Simulation summary

With r2SCAN+rVV10 with HSE06 band edges, we obtain for the columbite-type CaNb<sub>2</sub>O<sub>6</sub> (010)/trigonal SiO<sub>2</sub> (10-10) heterointerface a barrier height for holes going from the film to the substrate of -0.152 eV and a barrier height for electrons going from the substrate to the film of -2.73 eV.
With r2SCAN+U, we obtain for Ba1 Cr1 Na2 O4 in I-42m, No. 121 an electron effective mass m* of 5.10 m₀.
In the lab, Ce5 Sn3 (I4/mcm) shows a volume of 30.68 Å³/atom (diffraction). With r2SCAN, we obtain for Ce5 Sn3 in P6<sub>3</sub>/mcm, No. 193 an atomic volume of 32 Å^3/atom.
Calculations on ordered Mg<sub>0.25</sub>Cd<sub>0.75</sub>S<sub>0.5</sub>Se<sub>0.5</sub> in R3m, No. 160 with PBEsol yield a theoretical E<sub>gap</sub> of 0.8 eV.
Calculations on orthorhombic Pd<sub>3</sub>Te<sub>2</sub> (010)/B1 KF (100) with r2SCAN+rVV10 with HSE06 band edges (remark: this method failed a lab check: a barrier's change between two metals on one substrate) yield an E<sub>c</sub> − E<sub>F</sub> at the interface of 3.88 eV and an E<sub>F</sub> − E<sub>v</sub> at the interface of 4.52 eV.
Calculations on antiperovskite Sr<sub>3</sub>PbO in Pm-3m, No. 221 (+1% equibiaxial strain in (110)) with AM05 yield a lowest q = 0 optical phonon frequency ν<sub>opt</sub> (minus sign if imaginary) of 64.50 1/cm.
With PET-OMat-S (machine-learned potential), we obtain for Cd5 S4 Te2 Zn1 in P3m1, No. 156 a lowest q = 0 optical phonon frequency ν<sub>opt</sub> (minus sign if imaginary) of 23.54 1/cm.
Calculations on Se2 Sn1 Ta1 in P6<sub>3</sub>/mmc, No. 194 with PBEsol (remark: doubtful) yield a density of states N(E) averaged over approximately E<sub>F</sub> ± 0.4 eV of 0.383 states/eV per atom.
With r2SCAN, we obtain for Fe2 Sc1 Ti1 in P4/mmm, No. 123 a principal EFG component V<sub>zz</sub> at the Sc site of -0.83 ×10²¹ V/m², a Sc quadrupolar asymmetry parameter η<sub>Q</sub> of 0.00, a Sc quadrupolar coupling magnitude of 4.41 MHz, a highest nuclear quadrupole resonance frequency of scandium of 0.946 MHz, a principal EFG component V<sub>zz</sub> at the Ti site of 2.94 ×10²¹ V/m² and a Ti quadrupolar asymmetry parameter η<sub>Q</sub> of 0.00.
Calculations on Ba1 Gd2 O5 Pd1 in P4/mbm, No. 127 (T = 300 K) with r2SCAN yield a median MFP of heat-carrying phonons of 8.9 nm, a median phonon group velocity (heat-carrying modes) of 2.4 km s⁻¹ and a median relaxation time of heat-carrying phonons of 4.4 ps.
Calculations on In1 O6 Te1 Y1 in P312, No. 149 with r2SCAN yield a nearest-neighbour Te–O distance of 1.93 angstrom, a nearest-neighbour In–O distance of 2.15 angstrom and a nearest-neighbour Y–O distance of 2.31 angstrom.
With r2SCAN with HSE06 band edges, we obtain for TaC on GaAs(110) (remark: this method failed a lab check: a barrier's change between two contacts on one III–V crystal; this method failed a lab check: a barrier's change between two nitrides or other such compounds on Si or Ge) an E<sub>c</sub> − E<sub>F</sub> at the interface of 0.172 eV and an E<sub>F</sub> − E<sub>v</sub> at the interface of 1.05 eV.
With r2SCAN, we obtain for WMo2 in P-1 (-3% biaxial strain in the (010) plane) (remark: without LO-TO splitting) a top zone-centre optical mode of 282 1/cm.
With r2SCAN, we obtain for La1 Pd2 Pt3 in P6/mmm, No. 191 a theoretical band gap in the presence of spin-orbit coupling of 0.00 eV.
Calculations on ML MoS<sub>2</sub> covered by cubic ZrO<sub>2</sub> (111) with r2SCAN+rVV10 (remark: this method missed its lab check) yield a film material's bulk static relative permittivity normal to the interface of 37.8 and a surface-normal component of the film material's bulk electronic dielectric tensor of 5.33.
With r2SCAN, we obtain for In4 Pd5 Sr2 in Fmmm, No. 69 an In quadrupolar coupling magnitude of 262 MHz and a highest nuclear quadrupole resonance frequency of indium of 43.0 MHz.
With r2SCAN, we obtain for Co4 Pt9 Ti11 in P2/m, No. 10 a DOS(E<sub>F</sub>) of 0.59 per eV per atom.
Calculations on the (11-20) facet of Sc2 Te3 in R-3, No. 148 (14.1 Å thick) with HSE06 yield a surface electron affinity of 4.7 eV.
With r2SCAN, we obtain for Co2 Ga1 Ge1 in Fm-3m, No. 225 a theoretical E<sub>gap</sub> of 0.0 eV.
With r2SCAN, we obtain for B4 Dy1 W1 in Pbam, No. 55 (T = 600 K) a lattice thermal conductivity along the a axis within a single 100 nm grain of 8.8 W/m·K, a b-axis κ<sub>ph</sub> within one 100 nm crystallite of 7.2 W/m·K and a lattice thermal conductivity κ<sub>L</sub> of an individual 100 nm crystallite along the c axis of 8.1 W/m·K.
Calculations on C<sub>6</sub>H<sub>9</sub>N<sub>3</sub>S<sub>2</sub> in P2<sub>1</sub>, No. 4 with r2SCAN+D3(BJ)-ATM yield an electron effective mass m* of 2.76 m₀.
When C12H4Cl4S4 (P21/c) is measured, the volume is 14.94 Å³/atom (123 K, diffraction). Calculations on C12H4Cl4S4 in P21/c with HSE06+D3(BJ) yield an atomic volume of 15 Å^3/atom.
Calculations on RhSnTe in P21/c with r2SCAN+rVV10 yield a shear elastic modulus of 61 GPa and an E of 153 GPa.
With r2SCAN, we obtain for Fe1 Nb2 Ru1 Sb2 in Pm, No. 6 a band gap pressure coefficient of -2.5 meV/GPa, a theoretical volumetric deformation potential of the energy gap of 0.45 eV, a theoretical slope of the minimum direct gap vs. ln(V/V<sub>0</sub>) of 0.45 eV and an incompressibility K of 179 GPa.
With PBEsol, we obtain for H2 Na2 S1 Se1 in Pm, No. 6 a v<sub>t</sub> (polycrystal) of 1.746 km s⁻¹ and an elastic-constant Debye temperature T<sub>D</sub> of 223.8 K.
With r2SCAN, we obtain for CuAg9 in Cmmm an atomic volume of 17 Å^3/atom.
Calculations on a sheet of CdGeBr4 in C2/m (2 layers) with rev-vdW-DF2 yield a cleavage energy of 0.2 J/m2.
Calculations on Pt1 S6 Zr2 in P-3m1, No. 164 with LDA yield a theoretical E<sub>gap</sub> of 0.5 eV.
Calculations on electrons in RbHoS2 in R-3m with r2SCAN+SOC yield a highest power factor normalised by the relaxation time at room temperature of 12 ×10¹⁰ W/(m K² s), a highest power factor normalised by the relaxation time at 600 K of 33 ×10¹⁰ W/(m K² s) and a highest power factor normalised by the relaxation time at 900 K of 60 ×10¹⁰ W/(m K² s).
Calculations on the (1 3 0) facet of Ni1 O1 V3 in Cmcm, No. 63 with r2SCAN yield a γ<sub>surf</sub> of 1.7 J/m2.
Calculations on Cl9 Cs2 Sb2 Tl1 in P-3m1, No. 164 with r2SCAN+rVV10 yield an energy above the convex hull of 18 meV/atom, an E<sub>coh</sub> of 3.04 eV/atom, a D<sub>calc</sub> of 3.93 g/cc and a spin-orbit-corrected formation energy per atom of -1.496 eV/atom.
Calculations on a Te vacancy (V<sub>Te</sub>) in Lu1 Te2 Tl1 in R-3m, No. 166 (under the most favorable growth conditions for the defect) with r2SCAN+rVV10 with HSE06 band edges (remark: further charges may be stable) yield a formation energy in the +2 charge state with the Fermi level at the valence band maximum of 2.22 eV, a formation energy in the +1 charge state with the Fermi level at the valence band maximum of 2.23 eV and a formation energy in the 0 charge state with the Fermi level at the valence band maximum of 2.50 eV.